First-principles data

rigid-ion Morse (force field) predicts that burnt lime (space group F4̄3m, No. 216) has a V/N of 18.6 Å^3/atom. Measurements on CaO (Fm-3m) find a volume of 13.97 Å³/atom (293 K, diffraction). r2SCAN gives NaAgCuAuS2 (space group Fddd) a V/N of 19.7 Å^3/atom.